Simulation summary

Formula  Space group  Case  Theory  Remark  Result  measured
Al1 As3 B1 Ga1  Imm2, No. 44  (100) slab, 11.3 Å thick layer  HSE03  -  calculated smallest direct gap 1.149 eV  -
CdHg2Zn2Se5 (cadmium mercury zinc selenide)  R3m, No. 160  (0001) biaxial strain, ε = +1.2%  HISS+SOC  -  calculated smallest direct gap 1.039 eV; energy relative to the unstrained structure 2.373 meV/atom; direction-averaged in-plane stress σ_ip (positive for tension) 1.211 GPa  -
Ga2Se2Te  I41md  +0.5% uniaxial strain along [001]  B3PW91  -  calculated smallest direct gap 2.935 eV  -
Zr4Rh4SbAs3  P-43m  -0.75% uniaxial strain along [001]  HSE06  -  calculated smallest direct gap 1.736 eV; reciprocal of the direction-averaged inverse hole effective mass 0.353 m₀; energy relative to the unstrained structure 0.557 meV/atom; uniaxial stress (tension positive) -1.180 GPa  -
β-UCdO4  -  +2.4% strain applied along the [001] axis  HSE06  -  calculated smallest direct gap 3.877 eV  -
La3TaS7 (lanthanum tantalum sulfide)  Cmcm, No. 63  (001)-plane biaxial strain: +3%, cell clamped out of plane  PBEsol  -  calculated smallest direct gap 0.972 eV  -
S1 Sr2 Te1  R-3m, No. 166  -  r2SCAN  -  calculated smallest direct gap 2.684 eV  -
ScAl2N3 (scandium aluminum nitride)  I-4m2, No. 119  -1% strain applied along the [001] axis  LDA  -  calculated smallest direct gap 2.349 eV  -
Cu2 Hg1 Se3 Sn1 Te1  Cm, No. 8  (010) biaxial strain, ε = -0.5%  HSE06  doubtful  calculated smallest direct gap 0.341 eV  -
PbTa2O6 (lead metatantalate)  P4/mmm, No. 123  +1.5% strain applied along the [001] axis  PBEsol  -  calculated smallest direct gap 2.615 eV  -
GaPO4 (gallium(III) phosphate)  I-4, No. 82  +1.5% strain applied along the [110] axis  HSE06  -  calculated smallest direct gap 7.007 eV; energy relative to the unstrained structure 0.156 meV/atom; uniaxial stress (tension positive) 0.556 GPa  unstrained GaPO4 (P3121): band gap 7.1 eV
SnSi2 (tin silicide)  I-4m2, No. 119  -  HSE06  -  calculated smallest direct gap 0.868 eV  -
monoclinic zinc tungsten oxide  -  +1% strain applied along the [001] axis  HSEsol  -  calculated smallest direct gap 4.397 eV  -
Ga4TaNb3O16 (gallium tantalum niobium oxide)  C2, No. 5  -3.6% [001] uniaxial strain, lateral dimensions fixed  SCAN  -  calculated smallest direct gap 3.849 eV  -
GeSe2O6  P21/c  +0.5% biaxial strain in the (100) plane  PBEsol0  -  calculated smallest direct gap 6.524 eV  unstrained GeSe2O6 (P21/c): band gap 5.27 eV (powder, optical diffuse reflectance)
Ba1 N1 Nb1 O2  P4mm, No. 99  -  PBEsol  -  calculated smallest direct gap 1.183 eV  -
BeAg2TiS4 (beryllium silver titanium sulfide)  I-42m, No. 121  -2% strain applied along the [100] axis  TASK  doubtful: the differences between the cells may be largely numerical noise or rounding  calculated smallest direct gap 1.694 eV  -
MgCd3Te4 (magnesium cadmium telluride)  P-4m2, No. 115  constrained to the MgZn3Te4 lattice  TASK  -  calculated smallest direct gap 2.924 eV  -
CsYTe2  R3m  -  HSE06  -  calculated smallest direct gap 2.576 eV  -
Cd1 S1 Se1 Sr1  R3m, No. 160  -  B1WC  -  calculated smallest direct gap 2.769 eV  -
TiFeCoGa intermetallic  F-43m, No. 216  -  HSE06  -  calculated smallest direct gap 1.042 eV  -
Ge1 Se4 Sn1  P-42c, No. 112  (101) slab, 5.0 Å thick layer  HSE06  -  calculated smallest direct gap 2.550 eV  -
Mg2AgF5 (magnesium silver fluoride)  Cmcm, No. 63  (001) biaxial strain, ε = +1%  HISS+SOC  -  calculated smallest direct gap 5.262 eV; energy relative to the unstrained structure 1.038 meV/atom; direction-averaged in-plane stress σ_ip (positive for tension) 1.317 GPa  -
C22H18N4O6S2  P21/c  +0.5% uniaxial strain along [100]  CAM-B3LYP  doubtful: the k-mesh, or the interpolation on it, may be too coarse  calculated smallest direct gap 4.495 eV  -